DFT results

crystal  space group  case  theory  remark  result  observed
HgGeSe  Pmn21  -  HSE06+SOC  -  undoped electrical conductivity over relaxation time at 300 K 0.00073 ×10¹⁸ per Ω m s; undoped electrical conductivity over relaxation time at 600 K 0.14 ×10¹⁸ per Ω m s; undoped electrical conductivity over relaxation time at 900 K 1.0 ×10¹⁸ per Ω m s  -
a-Si40N40O20  -  Ge-for-Si substitution  HSE06  this method missed its lab check in oxides; a learned potential made the glass; only 2 of 6 sites gave a value  σ[ε_vert(-2→-1) − E_VBM] over sites 0.02 eV  -
Sc4In3N7  R3m  -3% uniaxial strain along [0001]  r²SCAN  -  static k value 37.7  -
BiAlTeO6  #163  -  r2SCAN+rVV10  -  ΔEf -1.90 eV/atom  -
NaLa2CoO6  #14  -  r2SCAN+U  -  Vzz at the Na nucleus 0.38 ×10²¹ V/m²; η of the EFG at Na 0.51; unsigned quadrupole coupling constant (QCC) of Na 0.956 MHz; highest nuclear quadrupole resonance frequency of sodium 0.498 MHz; Vzz at the La nucleus -9.33 ×10²¹ V/m²; η of the EFG at La 0.48  -
NaLiNb2O4  #164  -  r²SCAN  -  average on-site IFC (Na) 89 N/m; average on-site IFC (Li) 46 N/m; average on-site IFC (Nb) 526 N/m; average on-site IFC (O) 214 N/m  -
alpha-alumina  -  Zn-for-Al substitution  HSE06  further charges may be stable  ε(0/+) − Ev 0.58 eV; Ec − ε(0/+) 7.51 eV; ε(−/0) − Ev 1.06 eV; Ec − ε(−/0) 7.03 eV  -
Mn2VSi  #225  -  r²SCAN  -  on-site magnetic moment m_Mn 0.87 μB; on-site magnetic moment m_V -0.64 μB  -
ferroelectric LiNbO3  R3c  electrons  PBEsol on HSE06 bands+SOC  Along at least one direction, the mobility isn't converged; The power factor isn't converged with the carriers' mesh of wavevectors  carrier drift mobility (300 K) 8.0 cm² V⁻¹ s⁻¹; 300 K thermoelectric weighted mobility (μW) 86 cm² V⁻¹ s⁻¹; D(300 K) 0.21 cm²/s; carrier momentum relaxation time τm at T = 300 K 6.7 fs; conductivity mass (300 K) 1.5 m0; total density-of-states effective mass at 300 K 4.9 m0  -
TlLa2NbMo2O12  #2  -  r²SCAN  -  ΔEf -2.77 eV/atom  -
Cr2AsTe6  #162  -  r2SCAN+rVV10  -  avg. Bader vol. (Cr) 12.2 Å3; avg. Bader vol. (As) 21.1 Å3; avg. Bader vol. (Te) 32.0 Å3  -
2-manganese tetraphosphide  #2  -  r²SCAN  -  frequency of the strongest IR mode 345 cm⁻¹; integrated intensity of the strongest infrared absorption band 910 km/mol; total intensity of the IR-active modes 2747 km/mol; maximum polar LO phonon wavenumber 534 cm⁻¹  -
grossular (Ca3Al2Si3O12)  -  -  r2SCAN+U, scaled to measurement  -  r²SCAN+U emission energy Eem of Mn²⁺ 2.11 eV  -
WNiP  #189  -  r²SCAN  -  Tc using a Morel–Anderson pseudopotential μ* of 0.10 13 K; Tc using a Morel–Anderson pseudopotential μ* of 0.16 8.4 K  -
Pd20Au3Ge6  Fm-3m  -  r²SCAN  -  calculated density 11.37 g/cc; cohesive energy Ec 4.30 eV/atom; density of states at the Fermi level 0.38 per eV per atom  -
Y3CuGe2  Pnma  -  r²SCAN  -  Vzz at the Cu nucleus 3.24 ×10²¹ V/m²; η of the EFG at Cu 0.27; unsigned quadrupole coupling constant (QCC) of Cu 17.3 MHz; highest nuclear quadrupole resonance frequency of copper 8.74 MHz  -
Au2O(SeO3)2  #32  N-for-O substitution, site 4c at 0.12 0.62 0.36  r2SCAN+rVV10 with HSE06 band edges  -  emission FWHM at 300 K for hole capture in charge state -1 0.44 eV  -
PaOSI  R3m  -  r2SCAN+rVV10  -  electron band mass 7.50 m0  -
Na2PbV2O7  #155  -  r²SCAN  -  ΔEf -2.25 eV/atom  -
Zn2InTaN4  #31  at 300 K  r²SCAN  -  intragranular κ_lat along the a axis (grain size 100 nm) 14 W/(m·K); grain-interior phonon thermal conductivity parallel to b at 100 nm grain size 11 W/(m·K); intragrain lattice thermal conductivity along c for a grain size of 100 nm 14 W/(m·K)  -
TiIrSb  #216  on the lattice of TiIrBi  DSH  -  computed energy gap 1.57 eV  unstrained TiIrSb (F-43m): optical gap = 2.4 eV (diffuse reflectance)
Mn3Fe2Ge3O12  Ia-3d  -  r2SCAN+U shifted to the HSE06 gap  -  n∞ 1.99; optical permittivity ε_opt 3.95; optical constant n at 589 nm 2.05; constringence 19; direct optical absorption onset E_onset at 1 μm⁻¹ 3.40 eV; computed absorption onset energy minus bandgap 0.15 eV  refractive index = 2.044 (at 589 nm)
hexagonal Ti(0001) with a fcc Au(111) overlayer  -  -  r2SCAN+rVV10  -  interface separation energy 4.50 J m⁻²; shortest nearest-neighbour distance across the interface 2.75 Å; V_CPD 0.52 eV  -
AgIrS2  P21/m  -  r2SCAN+SOC  The undoped crystal's own electrons and holes change the coefficient by 10 μV/K or more up to 10¹⁸ per cm³ at 900 K, and the second set's often at heavier doping and lower temperature too. Those values hang on the gap, and on giving electrons and holes the same relaxation time. r2SCAN usually makes a gap too narrow. HSE06 gives these bands a gap of 1.82 eV  Seebeck coefficient S of the undoped material in its most conductive direction at 600 K -289 μV/K; Seebeck coefficient S of the undoped material in its most conductive direction at 900 K -252 μV/K; S (undoped, second-best conducting axis, 600 K) -491 μV/K; S (undoped, second-best conducting axis, 900 K) -366 μV/K; undoped Seebeck coefficient along the third-best conducting direction at 600 K -451 μV/K; undoped Seebeck coefficient along the third-best conducting direction at 900 K -320 μV/K  -